formula, space group, system, method, remark, result, experiment
Zr2Pd2Ag2InAl, #115, -, DFT-r2SCAN, -, In-site Vzz 1.66 ×10²¹ V/m²; indium electric field gradient (EFG) asymmetry parameter 0.00; magnitude of the In quadrupole coupling constant 31.0 MHz; highest In NQR frequency 5.16 MHz; Al-site Vzz 0.32 ×10²¹ V/m²; aluminum electric field gradient (EFG) asymmetry parameter 0.00, -
Mg2Pd8P, #123, -, DFT-r2SCAN, -, V/N 15.1 A^3/atom, -
Ag3BiCd2O6, #12, holes, r²SCAN+SOC, "The undoped crystal's own electrons and holes change the coefficient by 10 μV/K or more up to 10²¹ per cm³ at 300 K, up to 10²¹ at 600 K and up to 10²¹ at 900 K, and the second set's often at heavier doping and lower temperature too. Those values, of which some even have their sign reversed, hang on the overlap, and on giving electrons and holes the same relaxation time. r2SCAN can close a real gap. HSE06 gives these bands a gap of 0.76 eV", Seebeck coefficient at 900 K and a carrier concentration of 1e+18 cm⁻³ -12 μV K⁻¹; Seebeck coefficient at 900 K and a carrier concentration of 1e+19 cm⁻³ -9 μV K⁻¹; Seebeck coefficient at 900 K and a carrier concentration of 1e+20 cm⁻³ 19 μV K⁻¹; Seebeck coefficient at 900 K and a carrier concentration of 1e+21 cm⁻³ 142 μV K⁻¹, -
La2Gd4O9, #12, -, DFT-r2SCAN, -, theoretical density 7.61 g/cc; signed distance to the hull of all other phases (positive above) 20 meV per atom; cohesive energy Ec 6.99 eV/atom, -
"SiC(100) (F-43m) with a SrTiO3(100) overlayer, coincidence cell 2", -, -, r²SCAN+rVV10 with HSE06 band edges, -, valence band offset ΔEv (positive if lower in the substrate) -1.96 eV; conduction band offset ΔEc (positive if lower in the substrate) -0.847 eV, -
Cu2InVSe4, Ama2, -, DFT-r2SCAN, -, number of 3d electrons per copper atom in filled states 9.7; barycentre of the filled part of the Cu 3d band referenced to the valence band edge Ev -2.42 eV; number of 5s electrons per indium atom in filled states 1.9; barycentre of the filled part of the In 5s band referenced to the valence band edge Ev -3.27 eV; number of 5p electrons per indium atom in filled states 0.9; number of 3d electrons per vanadium atom in filled states 3.9, -
Sr8Pd2N, C2/m, -, r²SCAN+rVV10, -, calculated band gap 0.00 eV, -
actinium(III) oxide (Ac2O3), #164, at 300 K, DFT-r2SCAN, -, cubic anharmonic force as a percentage of the harmonic force at classical thermal displacements 15; four-phonon percentage of the total scattering rate of heat-carrying phonons 17; percentage of lattice thermal conductivity from wave-like tunnelling 5, -
Sb2O3, Pccn, interstitial O, DD-RSH-CAM, further charges may be stable, E(0/2−) - E_VBM 2.09 eV; E_CBM - E(0/2−) 1.76 eV, -
Y2Fe2C3, #12, -, DFT-r2SCAN, -, partial DOS of Y 4d states at EF per eV and Y atom 0.40; partial DOS of Fe 3d states at EF per eV and Fe atom 0.63; partial DOS of C 2p states at EF per eV and C atom 0.18, -
Ce4Rh4Si3, #15, -, DFT-r2SCAN, -, V/N 19.8 A^3/atom, -
LuBiC3N6, #146, -1% biaxial strain in the (0001) plane, r²SCANh, -, calculated smallest valence-to-conduction band gap at the same k-point 3.964 eV, -
Sc2In3AlN6, #156, -, SevenNet-l3i5 (machine-learned potential), -, bulk modulus K 191 GPa, -
BaMn2C2, #139, -, DFT-r2SCAN, -, Ba-site Vzz -16.2 ×10²¹ V/m²; barium electric field gradient (EFG) asymmetry parameter 0.00; magnitude of the Ba quadrupole coupling constant 92.6 MHz; highest Ba NQR frequency 46.3 MHz; Mn-site Vzz 8.84 ×10²¹ V/m²; manganese electric field gradient (EFG) asymmetry parameter 0.00, -
Bi4MgO9, #13, -, DFT-r2SCAN, -, shear modulus of elasticity 37 GPa; Young's modulus 97 GPa, -
Ti6Ni7Zn16, #225, -, DFT-r2SCAN, -, calculated band gap 0.00 eV, -
L12 AgCu3, #221, -, DFT-r2SCAN, -, V/N 13.1 A^3/atom, -
Ti3W3Si4, Amm2, -, DFT-PBEsol, -, "density of states within about 0.2 eV of the Fermi energy 0.650 states/eV per atom; modulus of rigidity (Hill average) 126.1 GPa; VRH-averaged elastic modulus E 315.5 GPa; Hill-averaged Poisson ratio 0.251; longitudinal sound velocity vl (polycrystalline) 6.367 km s⁻¹; speed of sound (shear waves, polycrystal) 3.671 km s⁻¹", -
orthorhombic calcium silicon nitride, -, -, DFT-r2SCAN, -, shear modulus of elasticity 90.9 GPa; Young's modulus 226 GPa; Poisson's coefficient ν 0.24; theoretical density 3.31 g/cc; bulk modulus (K) 142 GPa; universal elastic anisotropy index 0.84, -
Ti2V3Ni, #166, -, DFT-r2SCAN, -, N(EF) 0.88 per eV per atom, -
CoSb2Se4, #12, -, r²SCAN+rVV10, -, V/N 25.1 A^3/atom, -
CdInSbTe, #160, electron carriers, HSE06+SOC, -, Seebeck coefficient at 900 K and a carrier concentration of 1e+18 cm⁻³ -263 μV K⁻¹; Seebeck coefficient at 900 K and a carrier concentration of 1e+19 cm⁻³ -125 μV K⁻¹, -
ScHf2Al9, #123, -, DFT-r2SCAN, -, ⟨ε2^inter⟩ (800–2500 nm) 31, -
BaFe4As4, #123, "double counting: fixed, bands: r2scan, kelvin: 600", r²SCAN+DMFT at 600 K with a fixed double counting, -, "magnetic-ion character at the poorer band edge in DMFT, set to 0 if gapless or if a wide band determines the gap 0.00 %", -
MgIn3O, Pm-3m, -, DFT-HSE06, without LO-TO splitting, highest-frequency Γ mode without LO–TO splitting 129 cm⁻¹, -
cubic scandium trifluoride, -, "neutral F vacancy, F-rich", DFT-r2SCAN, -, energy of formation with atoms fixed at their unrelaxed positions 6.87 eV; total magnetic moment change ΔM 1 μB, -
Zr6NiBi2, P-62m, "(10-10) surface, ending in Zr over Bi", DFT-r2SCAN, -, directionally averaged tensile surface stress 0.1 N/m, -
MnPtO4, #109, -, r²SCAN+U, -, "unsigned on-site spin magnetic moment (Mn, w/ SOC) 2.55 μB", -
GeAsSe, #52, +2.25% biaxial strain in the (001) plane, PET-MAD-S 1.6+D3(BJ) (machine-learned potential), -, V/N 26.2 A^3/atom, unstrained GeAsSe (Pnna): volume = 24.94 Å³/atom (diffraction)
Ca2SnO4, Pbam, -, rigid-ion Morse (force field), -, V/N 13.2 A^3/atom, volume = 13.02 Å³/atom (diffraction)
Ce2GdPt3Pb3, #38, -, DFT-r2SCAN, -, nearest-neighbour Pt–Pb distance 2.86 Å; nearest-neighbour Gd–Pt distance 3.11 Å; nearest-neighbour Ce–Pt distance 3.13 Å, -
Mg3Ga8, #12, -, DFT-r2SCAN, -, C44 16.8 GPa; C55 15.6 GPa; C66 11.7 GPa; C15 1.9 GPa; C25 4.9 GPa; C35 -12.6 GPa, -